NaCl-type GaN by WC => computed energy band gap 0.6 eV [observed: GaN (P63mc): band gap = 3.45 eV (298 K, direct)]
Nb2N3 [#70] by HSE06 => computed energy band gap 0.0 eV
Hf2Nb2WC5 [R3m], R3m order with 30% unlike pairs by r2SCAN => computed energy band gap 0.0 eV
xenotime-type ScPO4 by r2SCAN => computed energy band gap 5.2 eV [observed: optical gap = 7.0 eV (single crystal, excitonic)]
Mg2CdHgTe4(11-20) slab [#156], 9.2 Å film by HSE06 => computed energy band gap 2.4 eV
ZrSe3 [#11], sheet, 2 layers by LDA => computed energy band gap 0.3 eV [observed: bulk ZrSe3 (P21/m): band gap = 1.1 eV (single crystal, 295 K, optical absorption)]
Ag2CuAsO4 [#1] by HSE06 => computed energy band gap 1.1 eV
Sc2BiSe [#166] by r2SCAN+rVV10 => computed energy band gap 0.0 eV
DyPaS4 [#10] by r2SCAN+rVV10 (remark: 4f levels left out) => computed energy band gap 1.6 eV
Mg2TiO4 [#74], -2.4% biaxial strain in the (010) plane by PBEsol => computed energy band gap 3.3 eV
CoPtCu2Al4 [#99] by HSE06 => computed energy band gap 0.0 eV
Pd5Si3 [#65] by PBEsol => computed energy band gap 0.0 eV
K2BeF4 [Pnma] by HSE06 => computed energy band gap 9.4 eV
TaNbVO6 [#163] by HSE06 => computed energy band gap 1.5 eV
Bi4Te4SeS [#10], -1.5% uniaxial strain along [010] by GW (G0W0@r2SCAN) => computed energy band gap 0.8 eV
RbAg2AuS2 [C2/c] by r2SCANh => computed energy band gap 2.5 eV